Simulation summary

PBEsol+DMFT run on V3PtN (Pm-3m) finished: Sommerfeld constant = 17.270 mJ/(mol K²)
PBEsol+DMFT run on Hf8NiGe3 (P422) finished: Sommerfeld constant = 33.74 mJ/(mol K²)
PBEsol+DMFT run on CoIrPt4Al8 (C2/m) finished: Sommerfeld constant = 5.66 mJ/(mol K²)
PBEsol+DMFT run on Ta5NbTe8 (Pm) finished: Sommerfeld constant = 18.42 mJ/(mol K²)
PBEsol+DMFT run on Sc2TiCo3 (P2/m) finished: Sommerfeld constant = 19.386 mJ/(mol K²)
PBEsol+DMFT run on RuCoGa2(110) (Fm-3m), 4.1 Å film finished: Sommerfeld constant = 65.20 mJ/(mol K²)
PBEsol+DMFT run on HfTa2VC3 (R3m) finished: Sommerfeld constant = 19.971 mJ/(mol K²)
PBEsol+DMFT run on ZrTiNb2N4 (Pmm2) finished: Sommerfeld constant = 6.776 mJ/(mol K²)
PBEsol+DMFT run on TiHfCN (I-4m2) finished: Sommerfeld constant = 2.992 mJ/(mol K²)
PBEsol+DMFT run on V2CrRuN4 (P3m1), -3.6% uniaxial strain along [1-100] finished: Sommerfeld constant = 15.536 mJ/(mol K²)
PBEsol+DMFT run on SrRuFeP2 (I-4m2) finished: Sommerfeld constant = 6.715 mJ/(mol K²)
PBEsol+DMFT run on Co2PdSi2 (P4/mbm) finished: Sommerfeld constant = 8.530 mJ/(mol K²)
PBEsol+DMFT run on NbAs2 (P6422) finished: Sommerfeld constant = 4.179 mJ/(mol K²) [observed: NbAs2 (C2/m): Sommerfeld coefficient 0.45 mJ/(mol K²) (from the specific heat, on a single crystal)]
PBEsol+DMFT run on Ti2WC2 (R3m) finished: Sommerfeld constant = 3.505 mJ/(mol K²)
PBEsol+DMFT run on cubic NbC, +2.25% uniaxial strain along [111] finished: Sommerfeld constant = 1.800 mJ/(mol K²) [observed: unstrained NbC (Fm-3m): Sommerfeld coefficient 2.6 mJ/(mol K²) (low-temperature specific heat)]
PBEsol+DMFT run on SnMoS4 (P2/m) finished: Sommerfeld constant = 7.002 mJ/(mol K²)